First-principles data

Compound & Space group & Case & Theory & Result & measured \\
\hline
tetragonal CuPS3 & P4_2/mnm, #136 & external pressure of 3 GPa & HSE06 & calculated min. direct gap 2.452 eV; hole eff. mass (directional harmonic avg.) 1.244 m₀ & CuPS3 (P42/mnm) at ambient pressure: band gap = 2.2 eV (298 K, UV-vis diffuse reflectance) \\
monoclinic PbGe2SeTe2 & Cm, #8 & - & mBJ & calculated min. direct gap 0.900 eV & - \\